Simulation summary

HSE gives P₂Te₂O₉ [Cc] a theoretical band-gap energy of 5.0 eV. In experiments on it, the band gap is 4.3 eV. r²SCAN predicts that Li3NbS3Te [R3m] (+1% biaxial strain in the (0001) plane) has a theoretical band-gap energy of 2.5 eV. r²SCAN predicts that Li₂AmSiO₄ [I4̄2m] has a theoretical band-gap energy of 0.9 eV. GW (G0W0 from r²SCAN) predicts that HfS₂ (hafnium sulfide) [Fd3̄m] has a theoretical band-gap energy of 1.8 eV. Measurements on HfS2 (phase not stated) find a band gap of 2.0 eV (bulk). HSE gives Na₂LiCe₃S₆ (sodium lithium cerium sulfide) [C2/m] a theoretical band-gap energy of 2.8 eV. HSE gives Ac₆UO₁₂ (actinium uranium oxide) [R3̄] a theoretical band-gap energy of 3.6 eV. r²SCAN gives a (100) slab of Mg₃La₂Pd₂ intermetallic [C2/m] (4.8 Å slab) a theoretical band-gap energy of 0.0 eV. GGA-PBEsol predicts that NbTa4Mo [C2/m] (on the lattice of NbW4Mo) has a theoretical band-gap energy of 0.0 eV. HSE predicts that CsTlBr₄ (cesium thallium bromide) [P2₁2₁2₁] has a theoretical band-gap energy of 2.9 eV. r²SCAN gives Pd₆Ge₂S [P6̄2m] a theoretical band-gap energy of 0.0 eV. HSE predicts that AgMnF₅ (silver manganese fluoride) [C2/c] has a theoretical band-gap energy of 0.0 eV. HSE predicts that ordered In₀.₈Al₀.₂P₀.₈As₀.₂ [Imm2] (with the lattice vectors of In₄AlP₄Sb) has a theoretical band-gap energy of 1.2 eV. GGA-PBEsol gives ThAsSe [P4/nmm] a theoretical band-gap energy of 0.0 eV. In experiments on it, the band gap is 0 eV (metallic, no gap). HSE gives MgZrRhAl intermetallic [F4̄3m] a theoretical band-gap energy of 0.9 eV. HSE gives Bi₂ZnO₄ (bismuth zinc oxide) [P4₂/mbc] a theoretical band-gap energy of 3.6 eV. HSE gives K₃Cu₂MgF₉ (potassium copper magnesium fluoride) [P4/mmm] a theoretical band-gap energy of 2.2 eV. GW (G0W0 from PBE) predicts that Sr3V2O8 [R-3m] has a theoretical band-gap energy of 6.2 eV. Experimentally, it has a band gap of 3.45 eV (powder, 295 K, UV-visible diffuse reflectance). HSE gives Ag₃Cd₃Ga₁₁Te₂₀ (silver cadmium gallium telluride) [P1] a theoretical band-gap energy of 0.7 eV. HSE predicts that a (100) slab of GaTaO₄ (gallium tantalum oxide) [Pna2₁] (8.4 Å slab) has a theoretical band-gap energy of 4.2 eV. Measurements on bulk GaTaO4 (P2/c) find a band gap of 4.61 eV (powder, diffuse reflectance). TPSSh predicts that Rb₂BaCd₂Se₃S [Cm] has a theoretical band-gap energy of 2.2 eV. HSE gives PuBr3·6H2O [P2/c] a theoretical band-gap energy of 3.6 eV. HSE gives Ag₁₅Sn₇TcBSe₈S₁₆ [P1] a theoretical band-gap energy of 1.1 eV. HSE gives TlMgGaO4 [R3m] a theoretical band-gap energy of 2.4 eV. DFT-LDA gives MoCr5AlGa [Pmm2] (1 + 1 superlattice) a theoretical band-gap energy of 0.0 eV.